First-principles data

At the SevenNet-l3i5 (machine-learned potential) level, Fe2MnSn in #225 (remark: not the ground state; without LO-TO splitting) shows a highest phonon wavenumber at q = 0 (without LO–TO splitting) of 235 cm-1. According to HSE, CaSe3Sn2 in #71 (+1.5% [001]/[010] shear strain) (remark: doubtful: the cell may not be fully relaxed; without LO-TO splitting) has a highest phonon wavenumber at q = 0 (without LO–TO splitting) of 184 cm-1. At the rVV10 level, MoTe4V in #187 (uniaxial strain ε = -1.5% along [1-100]) (remark: without LO-TO splitting) shows a highest phonon wavenumber at q = 0 (without LO–TO splitting) of 281 cm-1. According to r²SCAN, CaZnOS (calcium zinc oxysulfide) in #186 (+1.5% [11-20] uniaxial strain, lateral dimensions fixed) (remark: without LO-TO splitting) has a highest phonon wavenumber at q = 0 (without LO–TO splitting) of 613 cm-1. At the r2SCAN+D3(BJ) level, BiVO4 in Pbcn (remark: without LO-TO splitting) shows a highest phonon wavenumber at q = 0 (without LO–TO splitting) of 894 cm-1. Experimentally, BiVO4 (monoclinic, C2/c) has a highest zone-centre phonon of 825 cm⁻¹ (powder, Raman spectroscopy). At the r²SCAN level, MnAlGe (manganese aluminum germanide) in #107 (with the lattice vectors of MnAlSi) (remark: without LO-TO splitting) shows a highest phonon wavenumber at q = 0 (without LO–TO splitting) of 445 cm-1. At the r²SCAN level, MnPSe in Pmn21 (remark: without LO-TO splitting) shows a highest phonon wavenumber at q = 0 (without LO–TO splitting) of 422 cm-1. According to HSE, CdSSeZn in #156 (under biaxial strain of -0.8% in the (0001) plane) (remark: without LO-TO splitting) has a highest phonon wavenumber at q = 0 (without LO–TO splitting) of 330 cm-1. According to PET-MAD-S 1.6 (machine-learned potential), CaCuMg in #14 (remark: without LO-TO splitting) has a highest phonon wavenumber at q = 0 (without LO–TO splitting) of 234 cm-1. According to r²SCAN, GaLaO8P2 in #147 (remark: without LO-TO splitting) has a highest phonon wavenumber at q = 0 (without LO–TO splitting) of 1111 cm-1. According to r²SCAN, OSb2Sr4 in #107 (+2% [001] uniaxial strain, lateral dimensions fixed) (remark: without LO-TO splitting) has a highest phonon wavenumber at q = 0 (without LO–TO splitting) of 288 cm-1. At the AM05 level, Ca2F2S in #164 (+1.5% [0001]/[1-100] shear strain) (remark: without LO-TO splitting) shows a highest phonon wavenumber at q = 0 (without LO–TO splitting) of 329 cm-1. At the GGA-PBEsol level, CdHgSe3Zn in #9 (remark: without LO-TO splitting) shows a highest phonon wavenumber at q = 0 (without LO–TO splitting) of 211 cm-1. According to Stillinger-Weber (force field), HgTe in P42/mnm (remark: without LO-TO splitting) has a highest phonon wavenumber at q = 0 (without LO–TO splitting) of 203 cm-1. Experimentally, HgTe (zinc blende, F-43m) has a highest zone-centre phonon of 116 cm⁻¹ (film, 1.5 K, resonant Raman scattering). At the r²SCAN level, Ba2CsO5Ta in #71 (remark: without LO-TO splitting) shows a highest phonon wavenumber at q = 0 (without LO–TO splitting) of 678 cm-1. According to GGA-PBEsol, Co2NNiZn in #123 (remark: without LO-TO splitting) has a highest phonon wavenumber at q = 0 (without LO–TO splitting) of 624 cm-1. According to r²SCAN, Gd3Bi2O8 in Cm (remark: has imaginary modes; without LO-TO splitting) has a highest phonon wavenumber at q = 0 (without LO–TO splitting) of 562 cm-1. According to r²SCAN, PtWZr6 in #139 (with the lattice vectors of Nb6WPt) (remark: without LO-TO splitting) has a highest phonon wavenumber at q = 0 (without LO–TO splitting) of 245 cm-1. According to GGA-PBEsol, PtCu4Ga in P-3m1 (remark: without LO-TO splitting) has a highest phonon wavenumber at q = 0 (without LO–TO splitting) of 236 cm-1. According to PET-OMat-S (machine-learned potential), SrCdZn2Si2 in P-3m1 (remark: without LO-TO splitting) has a highest phonon wavenumber at q = 0 (without LO–TO splitting) of 275 cm-1. According to AM05, K2CaCdSb2 in P-4m2 (remark: without LO-TO splitting) has a highest phonon wavenumber at q = 0 (without LO–TO splitting) of 204 cm-1. According to r²SCAN, Cs2Se3Ti in #63 (remark: without LO-TO splitting) has a highest phonon wavenumber at q = 0 (without LO–TO splitting) of 354 cm-1. According to MACE-MPA-0 (machine-learned potential), La3MgRu in #221 (remark: without LO-TO splitting) has a highest phonon wavenumber at q = 0 (without LO–TO splitting) of 130 cm-1. According to GGA-PBEsol, AlCu3 in #44 (remark: without LO-TO splitting) has a highest phonon wavenumber at q = 0 (without LO–TO splitting) of 317 cm-1.